Calculated properties

r2SCAN+D3(BJ) gives CaSbS3 (R-3) a formation energy per atom of -1.0 eV per atom.
r2SCAN meta-GGA gives HfCrAs (hafnium chromium arsenide) (Pnma) a formation energy per atom of -0.7 eV per atom.
DFT (PBEsol) predicts that L12 Ni₃Pd has a formation energy per atom of 0.0 eV per atom.
r2SCAN+U gives Rb₂KFeF₆ (rubidium potassium iron fluoride) (Fm-3m) a formation energy per atom of -2.9 eV per atom.
optB86b-vdW predicts that Al₃BP₄ (P-4m2) (remark: doubtful: it includes the strain energy of another functional's geometry) has a formation energy per atom of -0.4 eV per atom.
r2SCAN+SOC gives Mg₂La₂Cu₂Si₃Ge (C2) a formation energy per atom of -0.5 eV per atom.
r2SCAN meta-GGA gives the Ag-Pt-In-Al compound Ag₄Pt₂InAl (P-6m2) a formation energy per atom of -0.2 eV per atom.
r2SCAN+rVV10 predicts that NbCrP₃ (niobium chromium phosphide) (Cmc2₁) has a formation energy per atom of -0.6 eV per atom.
B3LYP predicts that Zr2Ga (I4/mcm) has a formation energy per atom of -0.4 eV per atom. In the lab, it shows a formation enthalpy of -160 kJ/mol (by direct synthesis calorimetry).
r2SCAN meta-GGA predicts that FeB₂ (iron boride) (P2₁/m) has a formation energy per atom of -0.1 eV per atom.
r2SCAN+rVV10 predicts that CsMgBr3 (P63/mmc) has a formation energy per atom of -1.9 eV per atom.
r2SCAN+rVV10 predicts that the V-Cr-Ru compound V₅CrRu₄ (P4/mmm) has a formation energy per atom of -0.3 eV per atom.